Simulation summary

O2-LiCoO2 (space group P63mc) (-1.5% biaxial strain in the (0001) plane) was studied in MACE-MPA-0 (machine-learned potential), where its energy relative to the unstrained cell equals 5.011 meV/atom and its mean in-plane stress, positive in tension equals -6.388 GPa.
ClHMnO (space group Pnma) was studied in r2SCAN+U+rVV10, where its volume equals 14.1 Å³/atom.
Within r2SCAN+U, CoO<sub>3</sub>Sn (space group R3c) is found to have a formation energy of -1.66 eV/atom.
KLaO<sub>5</sub>RbTa (space group P4/nmm) was studied in r2SCAN, where its density equals 5.54 g/cm³ and its cohesive energy equals 6.03 eV/atom.
Hg3SiSe2F6 (space group P-3m1) was studied in r2SCAN+D4, where its formation energy equals -2.07 eV/atom.
Within r2SCAN, La4Zn (space group I4/mmm) is found to have a largest atomic moment of 0.26 μB.
Within PET-MAD, quasi-harmonic to first order (on a structure that the potential relaxed and DFT didn't), Li2Ti3Ag5 (space group P4/nmm) is found to have a mean linear thermal expansion at 300 K by a learned potential of 16.4 10⁻⁶/K, a mean linear thermal expansion from 300 to 1000 K by a learned potential of 17.1 10⁻⁶/K, a thermal expansion along a at 300 K by a learned potential of 16.8 10⁻⁶/K, a thermal expansion along b at 300 K by a learned potential of 16.8 10⁻⁶/K and a thermal expansion along c at 300 K by a learned potential of 15.6 10⁻⁶/K.
Within r2SCANh, Mg<sub>2</sub>MoO<sub>6</sub>Pb (space group Cmcm) is found to have a volume of 14.2 Å³/atom.
Within PET-MAD-S 1.6 (machine-learned potential), BMoSiW (space group P3m1) is found to have a bulk modulus of 236 GPa.
O<sub>5</sub>V<sub>2</sub> (space group P-4m2) (without spin polarization) was studied in r2SCAN, where its density equals 3.43 g/cm³ and its cohesive energy equals 5.83 eV/atom. Measurements on O5V2 (Pmmn) find a density of 3.36 g/cm³ (293 K) and a cohesive energy of 5.6292 eV per atom (0 K).
Within r2SCAN, rhombohedral Ba<sub>2</sub>BiO<sub>6</sub>Sb is found to have an electronic permittivity by r2SCAN of 4.90.
Within PBE, hcp Mg (space group P6<sub>3</sub>/mmc) is found to have a volume of 22.9 Å³/atom. Experiment gives it a volume of 23.24 Å³/atom (diffraction).
Within r2SCAN+U, Co<sub>2</sub>Cu<sub>3</sub>Li<sub>5</sub>O<sub>10</sub> (space group C2/m) is found to have a formation energy of -1.43 eV/atom.
Within PET-OMat-S+D3(BJ) (machine-learned potential), an ultrathin sheet of HfS<sub>4</sub>Sn (space group P2/m) (2-layer stack) is found to have a cleavage energy of 0.36 J/m2.
Within r2SCAN+rVV10, Ga(NO2)(NO3)4 (space group C2) is found to have a net magnetic moment of 0.00 μB/atom.
type-I clathrate Ba<sub>4</sub>Ge<sub>20</sub>Ni<sub>3</sub> was studied in r2SCAN, where its volume equals 22.2 Å³/atom.
zinc-blende GaAs (space group F-43m) (-1.5% biaxial strain in the (001) plane) was studied in PBE+D4, where its volume equals 22.4 Å³/atom. Measurements on unstrained GaAs (F-43m) find a volume of 22.59 Å³/atom (diffraction).
Within PBE, GaPtSc (space group Pnma) is found to have a volume of 17.6 Å³/atom.
Pb<sub>2</sub>Sb<sub>2</sub>Te<sub>5</sub> (space group P-3m1) was studied in r2SCAN+rVV10, where its density equals 7.17 g/cm³, its energy above competing phases equals 10 meV/atom and its cohesive energy equals 2.98 eV/atom.
Within PBEsol, Al<sub>2</sub>Cs<sub>2</sub>O<sub>7</sub>Sb<sub>2</sub> (space group P-3m1) is found to have a lowest optical phonon at the zone centre (negative if imaginary) of 37.97 cm⁻¹, a mean lattice thermal conductivity at 300 K of 1.780 W/(m K), a lattice thermal conductivity across the c axis at 300 K of 2.288 W/(m K), a lattice thermal conductivity along the c axis at 300 K of 0.764 W/(m K) and a mean lattice thermal conductivity at 300 K with a single isotope of each element of 1.781 W/(m K).
Within PBEsol, ScInN2 (space group P3m1) is found to have a mean electron effective mass of 0.20 m_e.
Within PBE, CuLi<sub>3</sub>O<sub>4</sub> (space group Cmcm) is found to have a density of 3.30 g/cm³, an energy above competing phases of 67 meV/atom, a cohesive energy of 3.84 eV/atom and a states at Fermi level of 0.30 per eV per atom.
CuRbS<sub>4</sub>Y<sub>2</sub> (space group Cmcm) was studied in r2SCAN, where its formation energy equals -1.92 eV/atom.
Within PBE, Ga substituting for Au in MnAu2 (space group I4/mmm) (1 in 18) is found to have a lattice constant a of 3.414 Å, a lattice constant c of 8.696 Å, a mean distance from the doped site to its 10 nearest neighbours of 2.823 Å and a change in volume per atom of 0.218 %.
Within r2SCAN+rVV10, Ca<sub>2</sub>CdPt<sub>2</sub> (space group Immm) is found to have an energy above competing phases of -27 meV/atom.
Within PET-OMat-S (machine-learned potential), Zn2HgSSe2 (space group I-4m2) is found to have a lowest optical phonon at the zone centre (negative if imaginary) of 32.90 cm⁻¹, a mean lattice thermal conductivity at 300 K of 1.764 W/(m K), a lattice thermal conductivity across the c axis at 300 K of 2.100 W/(m K) and a mean lattice thermal conductivity at 300 K with a single isotope of each element of 1.788 W/(m K).
CO<sub>4</sub>V (space group Cmm2) was studied in r2SCAN+D4, where its density equals 2.62 g/cm³ and its energy above competing phases equals 139 meV/atom.
PdSnZr (space group F-43m) (under biaxial strain of +1.5% in the (111) plane, other dimensions fixed) was studied in MACE-MPA-0 (machine-learned potential), where its lowest optical phonon at the zone centre (negative if imaginary) equals 155.2 cm⁻¹.
Within r2SCAN+rVV10, AlAu<sub>2</sub>Ca (space group P6<sub>3</sub>/mmc) is found to have a formation energy of -0.68 eV/atom.
CsI<sub>4</sub>Tl (space group P6<sub>2</sub>22) was studied in PBE, where its formation energy equals -0.74 eV/atom.
Within rigid-ion Morse (force field), MgO<sub>2</sub>Zn (space group P-4m2) ((100) biaxial strain, ε = -2%) is found to have an energy relative to the unstrained cell of 5.772 meV/atom and a mean in-plane stress, positive in tension of -3.790 GPa.
Within PBEsol, the neutral point defect v<sub>F</sub> (next to 1 Ca, 6 F and 3 Pb) in CaF<sub>4</sub>Pb (space group R-3m) (-1% equibiaxial strain in (0001) ∥ cubic {111}, supercell size: 24 atoms) (remark: doubtful) is found to have a net spin moment of the cell of 0.124 μB and a largest spin moment on one atom of 0.013 μB.